DFT results

| crystal | space group | case | theory | remark | result | measured |
|---|---|---|---|---|---|---|
| Ba2SH2 | P-3m1, no. 164 | at p = 6 GPa | DFT (r2SCAN) | - | a-axis lattice constant 4.311 Å; c lattice constant 7.065 Å; calculated density 4.509 g/cm³; avg. NN distance rNN 2.686 Å; shortest Ba nearest-neighbour distance 2.588 Å; longest Ba bond length in the first coordination shell 2.632 Å | - |
| MnCu4S5 | I-4, no. 82 | (001) in-plane biaxial strain of +2% | DFT (PBEsol) | - | a-axis lattice constant 8.279 Å; c lattice constant 4.994 Å; calculated density 4.555 g/cm³; avg. NN distance rNN 2.179 Å; shortest S nearest-neighbour distance 2.132 Å; longest S bond length in the first coordination shell 2.272 Å | - |
| CaTiGeO5 | C2/c, no. 15 | point defect S_{O} (next to 1 Ge), 1-in-20 replacement | DFT (r2SCAN) | - | a-axis lattice constant 6.725 Å; lattice constant b 9.019 Å; c lattice constant 7.274 Å; average distance from the dopant atom to the nearest neighboring atom 2.102 Å; ΔV/V (per-atom volumes) 3.810 % | - |
| C15 NbCo2 | Fd-3m | -2.4% uniaxial strain along [111] | DFT (r2SCAN) | - | a-axis lattice constant 6.647 Å; calculated density 9.541 g/cm³; avg. NN distance rNN 2.454 Å; shortest Co nearest-neighbour distance 2.326 Å; longest Co bond length in the first coordination shell 2.374 Å; average Poisson strain 0.654 % | unstrained NbCo2 (Cu2Mg type (C15), Fd-3m): a = 6.74 Å |
| L10 NiFe | P4/mmm | Pd substituting for Fe, 6.25% Pd | DFT (PBEsol) | - | a-axis lattice constant 2.483 Å; c lattice constant 3.536 Å; average distance from the impurity site to the 12 nearest atoms 2.525 Å; ΔV/V (per-atom volumes) 1.188 % | - |
| Co4Ga | I4/m, no. 87 | spin-polarized, FM | DFT (PBEsol) | - | a-axis lattice constant 5.551 Å; c lattice constant 3.522 Å; calculated density 9.347 g/cm³; avg. NN distance rNN 2.436 Å | - |
| chalcopyrite CuGaS2 | I-42d | - | vdW-DF3-opt2 | - | a-axis lattice constant 5.336 Å; c lattice constant 10.566 Å | a = 5.35 Å (chalcopyrite, 300 K) |
| Mn5Pt | Cmmm, no. 65 | - | DFT (PBEsol) | doubtful | a-axis lattice constant 3.622 Å; lattice constant b 10.90 Å; c lattice constant 3.574 Å; calculated density 11.05 g/cm³; avg. NN distance rNN 2.520 Å | - |
| TiOBr | Pmmn, no. 59 | - | r2SCAN+U+rVV10 | - | a-axis lattice constant 3.522 Å; lattice constant b 3.777 Å; c lattice constant 8.505 Å | a = 3.487, b = 3.787, c = 8.529 Å (diffraction, on the paper's own axes) |
| Li2MgCl4 | Cmmm | - | DFT (r2SCAN) | - | a-axis lattice constant 7.278 Å; lattice constant b 10.35 Å; c lattice constant 3.629 Å; calculated density 2.187 g/cm³; avg. NN distance rNN 2.515 Å; Li–neighbour distance averaged over the 6 closest atoms 2.577 Å | - |
| Zr3C2N | I4/mmm, no. 139 | - | DFT (r2SCAN) | - | a-axis lattice constant 3.303 Å; c lattice constant 14.03 Å; calculated density 6.766 g/cm³; avg. NN distance rNN 2.325 Å | - |
| Si4C3Ge | I-42m, no. 121 | - | DFT (r2SCAN) | - | a-axis lattice constant 4.664 Å; c lattice constant 9.226 Å; calculated density 3.656 g/cm³; avg. NN distance rNN 1.967 Å | - |
| filled skutterudite CeFe4P12 | Im-3, no. 204 | - | vdW-DF-cx | - | a-axis lattice constant 7.737 Å | a = 7.792 Å (filled skutterudite, X-ray diffraction) |
| Ti6AlSiC4 | P-6m2 | - | DFT (r2SCAN) | - | a-axis lattice constant 3.069 Å; c lattice constant 18.14 Å; calculated density 4.379 g/cm³; avg. NN distance rNN 2.216 Å | Ti3Si0.5Al0.5C2 (alloy, P63/mmc): density = 4.35 g/cm³ (polycrystal, 298 K) |
| FeNbF6 | Fm-3m, no. 225 | point defect Ta_{Nb}, 1-in-4 replacement | DFT (r2SCAN) | - | a-axis lattice constant 8.019 Å; average distance from the impurity site to the 6 nearest atoms 1.927 Å; ΔV/V (per-atom volumes) 0.944 % | - |
| In2PbBr2I2 | C2/m, no. 12 | (100) in-plane biaxial strain of +2.4% | DFT (r2SCAN) | - | a-axis lattice constant 15.86 Å; lattice constant b 4.578 Å; c lattice constant 8.419 Å; calculated density 5.041 g/cm³; avg. NN distance rNN 3.188 Å; shortest Pb nearest-neighbour distance 3.077 Å | - |